According to r2SCAN+rVV10, Ag and Te on each other's sites in Ba4Ag4Si2Te9 (space group Pbam) (charge: 0) has a close anti-site pair energy of 2.15 eV. According to DFT (LDA), PbSe2 (space group I4/mcm) (+0.75% biaxial strain in the (001) plane) has a lowest ω<sub>opt</sub>(Γ) (< 0 if imaginary) of -49.52 cm⁻¹. According to r2SCAN+U, Ti<sub>3</sub>NbO<sub>8</sub> (space group P2/m, monoclinic) has a total magnetic moment per atom of 0.04 μB per atom. According to DFT-r2SCAN, ZrTi<sub>2</sub>CdC<sub>2</sub> (space group P6<sub>3</sub>/mmc, hexagonal) (plane: (0 0 1), along: 1 0 0) has a (001)[100] ideal shear strength of 2.5 GPa and a critical shear strain γ<sub>c</sub> at peak stress of 6 %. At the DFT-r2SCAN level, La4Rh3Ge (space group Pmm2) shows an ε<sub>2</sub>^inter(3 eV) of 16 and an ε<sub>2</sub>^inter(5 eV) of 7.6. According to DFT-r2SCAN, Zr<sub>2</sub>AsSe (space group P6<sub>3</sub>/mmc, hexagonal) has a density ρ of 6.73 g/cc, an E<sub>compound</sub> − E<sub>competing</sub> phases of 72 meV per atom, a cohesive energy of 5.56 eV/atom and a D(E<sub>F</sub>) of 0.40 per eV per atom. According to DFT-r2SCAN, MgFeRh (space group P4/nmm, tetragonal) has a nearest-neighbour bond length d(Fe–Rh) of 2.55 Å and a nearest-neighbour bond length d(Mg–Rh) of 2.68 Å. At the r2SCAN with HSE06 band edges level, F on O's site in Ba10Bi7Sb3O30 (space group P-1) (site 2i at 0.37 0.57 0.12, in the growth that favours it most) (remark: further charges may be stable) shows a formation energy with the Fermi level at midgap of 0.94 eV. At the DD-RSH-CAM with spin-orbit coupling level, chalcopyrite CdSiAs<sub>2</sub> shows a calculated energy gap of 1.55 eV. When it is measured, the band gap is 1.6 eV. At the vdW-DF3-opt1 level, a neutral H<sub>i</sub> center in Ba<sub>6</sub>RhSb<sub>2</sub> (space group P31m, trigonal) (27-atom simulation cell, with respect to the elemental phases) (remark: doubtful: it includes the strain energy of another functional's geometry) shows an E<sub>form</sub> of -0.76 eV. According to r2SCAN+D3(BJ), Hf<sub>3</sub>Se<sub>4</sub>Te<sub>2</sub> (space group C2/m, monoclinic) has a minimum distance from Te to its nearest neighbors of 2.877 Å and a longest Te bond length in the first coordination shell of 2.877 Å. According to DFT-r2SCAN, Zn<sub>2</sub>Ga<sub>8</sub>Al (space group C2/m, monoclinic) has a bare Drude plasma energy of 6.44 eV, an unscreened plasma energy (minimum over polarisation directions) of 5.27 eV, a position of the lowest plasmon resonance of 13.60 eV, a plasmonic figure of merit −ε′/ε″ at 633 nm of 0.58, a total solar absorptance of an opaque surface of 22 % and a VLT (10 nm film) of 9 %. According to r2SCAN+rVV10, melt-quenched amorphous silicon aluminum oxynitride (Si<sub>0.9</sub>Al<sub>0.1</sub>O<sub>1.418</sub>N<sub>0.355</sub>) (remark: a learned potential made the glass) has a Cahill-Watson-Pohl minimum thermal conductivity at room temperature of 1.3 W m⁻¹ K⁻¹, a Cahill–Pohl κ<sub>min</sub> in the high-temperature limit of 1.6 W m⁻¹ K⁻¹, a longitudinal acoustic velocity of 7.16 km s⁻¹ and a transverse speed of sound of 4.21 km s⁻¹. According to RPBE, BN (space group F-43m, cubic) has a cell volume per atom of 6.0 Å³/atom. In experiments on it, the volume is 5.91 Å³/atom (diffraction). At the DFT-r2SCAN level, Ta4VPd (space group Amm2) shows an electronic density of states near the Fermi level (within about 0.4 eV) of 0.884 states/eV per atom and a mixing enthalpy with respect to Cmmm V<sub>5</sub>Pd and Cmmm Ta<sub>5</sub>Pd of 9.401 meV per atom. According to r2SCAN+SOC, BaIr (space group R-3m) has an electronic density of states near the Fermi level (within about 0.2 eV) of 1.020 states/eV per atom, a maximum spin magnetic moment on a single atom of 0.457 μ_B and a largest single-atom μ<sub>orb</sub> (magnitude) of 0.099 μ_B. At the DFT-r2SCAN level, PdGaSi (space group F-43m) shows a wavelength of the dip in R(λ) of 550 nm and a reflectivity at the dip of 44 %. According to DFT-r2SCAN, Sc in contact with AlGaN<sub>2</sub> (000-1) has an interfacial energy σ of -3.72 J/m². At the r2SCAN shifted to the HSE06 gap level, ZnSeO3 (space group Pnma) shows a direct absorption onset at α = 1 μm⁻¹ of 5.52 eV, a calculated E<sub>onset</sub> − E<sub>g</sub> of 0.34 eV, a direct absorption onset at α = 10 μm⁻¹ of 5.82 eV, an α at 589 nm (direct transitions only) of 0.00 per μm and a theoretical maximum power conversion efficiency of a 0.5 μm thick solar cell from direct absorption of 0.0 %. According to DFT-r2SCAN, ordered BeSe<sub>0.5</sub>S<sub>0.5</sub> (space group P-4m2, tetragonal) (600 K) has an a-axis κ<sub>ph</sub> within one 100 nm crystallite of 20 W m⁻¹ K⁻¹, a lattice contribution to the thermal conductivity along b within one grain of size 100 nm of 20 W m⁻¹ K⁻¹ and a c-axis lattice thermal conductivity of a single 100 nm grain of 12 W m⁻¹ K⁻¹. According to DFT-r2SCAN, Li2BeSiO4 (space group C2221) has an E_above_hull of 7 meV per atom, a cohesive energy of 5.70 eV/atom and a density ρ of 2.65 g/cc. When Li2BeSiO4 (liberite, Pc) is measured, the density is 2.69 g/cm³. According to SOGGA, YRh<sub>3</sub>Sn<sub>2</sub> (space group P6mm, hexagonal) has a cell volume per atom of 19.1 Å³/atom. According to DFT-r2SCAN, ordered Mg<sub>0.8</sub>Hg<sub>0.2</sub>Te (space group R-3m, rhombohedral) (P = 4 GPa) has a lattice parameter a of 4.129 Å, a lattice parameter c of 50.97 Å, a density ρ of 6.194 g/cc, an average nearest-neighbor distance of 2.919 Å, a minimum distance from Hg to its nearest neighbors of 2.994 Å and a longest Hg bond length in the first coordination shell of 2.994 Å. According to HISS, SrIn<sub>2</sub>SnO<sub>6</sub> (space group R3, rhombohedral) (using the CaIn<sub>2</sub>SnO<sub>6</sub> cell parameters) has a calculated E<sub>g</sub>^dir of 4.331 eV. According to DFT-PBEsol, MgHfIrRh (space group F-43m, cubic) has a lowest ω<sub>opt</sub>(Γ) (< 0 if imaginary) of 155.3 cm⁻¹, a λ<sub>ep</sub> of 0.065 and an electron MFP at room temperature of 46.35 nm. At the r2SCAN+rVV10 level, Li<sub>2</sub>CaSe<sub>2</sub> (space group P-3m1, trigonal) shows a G of 32 GPa and a Young's modulus of elasticity of 77 GPa. At the DFT-r2SCAN level, LaTiPt<sub>2</sub>Cu (space group I-4m2, tetragonal) shows a bare plasma frequency ω<sub>pl</sub> of 3.28 eV, a root-mean-square Fermi velocity of 3.25 ×10⁵ m/s, a figure of merit ρ<sub>0λ</sub> of 15.9 ×10⁻¹⁶ Ω m², a lowest Drude plasma frequency of 2.55 eV, an ω<sub>p</sub>,max of 3.59 eV and a resistivity × MFP along the best axis of 13.5 ×10⁻¹⁶ Ω m². According to GFN1-xTB (tight binding), gamma-Si3N4 (space group Fd-3m) (+5.4% shear strain between [001] and [110]) has a calculated energy gap of 3.77 eV. In the lab, unstrained Si3N4 (Fd-3m) shows a band gap of 5.05 eV. At the r2SCAN+rVV10 level, a film of hexagonal close-packed Os (10-10) on trigonal La<sub>2</sub>O<sub>3</sub> (01-11) shows a shortest interatomic distance across the interface of 1.99 Å and an interface dipole barrier of 2.24 eV. At the DFT-r2SCAN level, AgSb<sub>3</sub>S<sub>6</sub> (space group P2<sub>1</sub>/m, monoclinic) shows a zz component of the Ag electric-field-gradient tensor in its principal axis system of -5.93 ×10²¹ V/m² and a silver electric field gradient (EFG) asymmetry parameter of 0.50. At the DFT-r2SCAN level, Lu2GeO5 (space group P21/c) shows an elastic constant C<sub>11</sub> of 230 GPa, an elastic constant C<sub>12</sub> of 129 GPa, an elastic constant C<sub>13</sub> of 46.2 GPa, an elastic constant C<sub>22</sub> of 294 GPa, an elastic constant C<sub>23</sub> of 102 GPa and an elastic constant C<sub>33</sub> of 196 GPa. According to AMSET (r2SCAN's bands fitted to HSE06's, with spin-orbit coupling), B<sub>2</sub>O<sub>3</sub> (space group Pbcn, orthorhombic) (temperature: 300, bands: hse06, carriers: electrons, doping: 19) has a μ<sub>e</sub> (AMSET, 300 K, second-best axis) of 519 cm²/Vs, a relative contribution of polar optical phonons to electron scattering in the pure crystal at room temperature of 49 %, an inverse electron lifetime due to polar phonons in the impurity-free crystal at room temperature of 3.0 per ps and an electrical conductivity at an electron concentration of 10¹⁹ cm⁻³ and 300 K (AMSET) of 128 S/cm.